formula, symmetry, method, result, measured
hexagonal MgNiN, P-6m2, r²SCAN, largest atomic magnetic moment 0.57 μB; net magnetization 0.00 T; E(lowest non-FM order) − E(FM) -33 meV per magnetic atom, -
LaNi4In, F-43m, r²SCAN, energy above the convex hull of competing phases 42 meV per atom; Fermi-level density of states 0.51 per eV per atom, -
monoclinic molybdenum dioxydibromide, Cc, the Bethe-Salpeter equation (on r2SCAN's bands), singlet–triplet exchange splitting of the lowest exciton 368.6 meV; BSE binding energy of the lowest singlet exciton 0.512 eV, -
Y2Ti2O7, P21, PBE0, ΔEf -3.53 eV per atom, "Y2Ti2O7 (Fd-3m): formation enthalpy -3870 kJ/mol (powder, 298.15 K, oxide melt solution calorimetry)"
stannite-type Cu2ZnSiTe4, -, "r2SCAN, averaged at 300 K", direction-averaged hole mass 0.43 m_0, -
trigonal TiTc2O6, P-31m, HSE06, mean atomic volume 10.4 Å³ per atom, -
monoclinic ordered PBr0.5Cl3.5, P21, r2SCAN+D4, theoretical density 2.24 g/cm^3, -
orthorhombic PuAl4, Imma, "the Hubbard-I limit (on PBEsol, with multiplets scaled as the lanthanides' are)", f-ion oxidation state (Hubbard-I) 3; energy to transfer an electron from the valence band to the f shell (Hubbard-I) 2.4 eV, -
monoclinic potassium platinocyanide, P21/c, HSE06, theoretical energy band gap 5.14 eV, -
rhombohedral barium zirconium borate, R-3, HSE06, theoretical minimum direct band gap 6.06 eV, -
scheelite-type sodium bismuth double tungstate, I-4, "an optimally tuned hybrid (PBE-based, with a spin-orbit correction)", theoretical lowest direct band gap minus fundamental band gap from the optimally tuned hybrid 0.38 eV, -
cubic CoTi, Pm-3m, PBEsol, mean atomic volume 12.6 Å³ per atom, -